CuVF6 (I4/mmm, #139) by r²SCAN -> E_above_hull 33 meV per atom, cohesive energy per atom 4.35 eV per atom, crystallographic density D_x 3.29 g/cm3
RbInS2 (C2/c, #15) by HSE06+D3 -> computed smallest direct band-gap energy E_g,dir 3.38 eV
(11-20) LaYBiTe surface (R3m, #160), 6.7 Å thick layer by HSE -> E_vac − E_F 3.23 eV
RhTi4Al5 (P4/mmm, #123) by HISS -> D(E) averaged from about 0.2 eV below to about 0.2 eV above E_F 0.492 states/eV per atom, G_VRH 92.78 GPa, VRH-averaged elastic modulus E 226.9 GPa, elastic stiffness constant C11 277.5 GPa, elastic stiffness constant C12 54.06 GPa, elastic stiffness constant C13 94.03 GPa
LiAl(SeO4)2 (C2/m, #12) by r²SCAN -> net magnetization 0.00 Bohr magnetons per atom
Fe2O(CO3)2 (C2/c, #15) by r2SCAN+U+rVV10 -> principal component of the electric field gradient at the iron site -7.70 ×10²¹ V/m², EFG asymmetry (Fe) 0.20, principal component of the electric field gradient at the carbon site 2.80 ×10²¹ V/m², EFG asymmetry (C) 0.21
Fr3MnH6 (Fm-3m, #225) by r²SCAN -> n(Mn 3d) per atom summed over filled states 5.3, barycentre of the filled part of the Mn 3d band referenced to the Fermi energy -4.28 eV, n(H 1s) per atom summed over filled states 1.5, barycentre of the filled part of the H 1s band referenced to the Fermi energy -4.18 eV
SrCa2P (R-3m, #166) by r2SCAN+rVV10 -> net magnetization 0.21 Bohr magnetons per atom
Na2PtH6 (Fm-3m, #225) by r²SCAN -> vibrational Helmholtz free energy at 50 K 151 meV per atom, vibrational Helmholtz free energy at 100 K 149 meV per atom, vibrational Helmholtz free energy at 200 K 140 meV per atom, vibrational Helmholtz free energy at 298 K 126 meV per atom, vibrational Helmholtz free energy at 600 K 58 meV per atom, vibrational Helmholtz free energy at 1000 K -74 meV per atom
rock-salt MnN, T = 300 K by r²SCAN -> cubic anharmonic force as a percentage of the harmonic force at classical thermal displacements 17, four-phonon percentage of the total scattering rate of heat-carrying phonons 5, percentage of lattice thermal conductivity from wave-like tunnelling 1
Zr6MnAl2 (P-62m, #189) by r²SCAN -> average Bader volume per Zr atom 18.8 Å³, average Bader volume per Mn atom 22.6 Å³, average Bader volume per Al atom 25.3 Å³
LiNi2IO6 (R3) by BEEF-vdW -> maximum local spin moment 1.500 μ_B
Ca2AsPO7 (Cm) by r²SCAN -> elastic stiffness constant C46 23.9 GPa
MgNiBi (P4/nmm, #129) by r²SCAN -> color coordinate L* 69, redness (a*) -1, CIELAB yellow-blue coordinate b* -6, colour coordinate C* (CIELAB) 6
Ra4Sr2Se3S3 (C2, #5) by r²SCAN -> G_VRH 23.75 GPa, VRH-averaged elastic modulus E 59.52 GPa, Γ-point frequency of the computational cell's topmost phonon branch 208.0 cm-1, energy of mixing ΔE_mix (reference states: Ra2SrS3 and Ra2SrSe3, both in space group Immm) 6.363 meV per atom, Poisson's ratio (Voigt–Reuss–Hill average) 0.253, longitudinal sound velocity v_l (polycrystalline) 3.597 km s⁻¹
Ti3Mo2Zn (Cmmm, #65) by r²SCAN -> average volume per atom 15.6 Å^3/atom
InAl3(BO3)4 (R32, #155), holes by HSE06 + spin-orbit coupling (remark: The holes are so heavy that they may hop rather than move in bands, which the calculation assumes) -> peak τ-scaled power factor σS²/τ at 300 K 14 ×10¹⁰ W/(m K² s), peak τ-scaled power factor σS²/τ at 600 K 12 ×10¹⁰ W/(m K² s), peak τ-scaled power factor σS²/τ at 900 K 13 ×10¹⁰ W/(m K² s)
LaWO4 (Cmmm, #65) by r²SCAN -> formation energy from the elements -2.69 eV per atom
Li2Tl2SSe3 (C2) by r²SCAN -> computed bandgap energy 1.21 eV
VO2 (P-1, #2) by r2SCAN+U -> average volume per atom 11.2 Å^3/atom [lab value: VO2 (P21/c): volume = 9.79 Å³/atom (diffraction)]
Na2CeSb2S6 (C2/m), Ce vacancy, in the growth that favours it most by r2SCAN+rVV10 with HSE06 band edges -> ΔH_f (E_F = E_VBM + E_g/2) 0.62 eV
Cu2PbSeTe2 (Cmc21, #36) by SevenNet-0 (machine-learned potential) -> G_VRH 3.21 GPa, VRH-averaged elastic modulus E 9.39 GPa, Poisson's ratio (Voigt–Reuss–Hill average) 0.461, longitudinal sound velocity v_l (polycrystalline) 2.650 km s⁻¹, polycrystalline transverse sound velocity 0.710 km s⁻¹, elastic-constant Debye temperature T_D 78.48 K
RbY3In2Se6 (P-1, #2) by r2SCAN+rVV10 -> incompressibility 26 GPa
Cs2VCl4F2 (C2/m, #12) by r2SCAN+U+rVV10 -> n(Cs 5p) per atom summed over filled states 6.0, band center ε_5p − E_VBM of occupied Cs states -6.18 eV, n(V 3d) per atom summed over filled states 3.0, band center ε_3d − E_VBM of occupied V states -2.92 eV, n(Cl 3p) per atom summed over filled states 5.6, band center ε_3p − E_VBM of occupied Cl states -1.44 eV